Simulation summary

| formula | symmetry | system | functional | mean atomic volume [Å³/atom] | experiment |
|---|---|---|---|---|---|
| hexagonal ZnS | - | -3% isotropic strain within the (112̄0) plane | PBEsol | 18.6 | unstrained ZnS (P63mc): volume 19.81 Å³/atom (diffraction) |
| tetragonal Mo₃Nb | P4/mmm | - | PBEsol | 15.8 | - |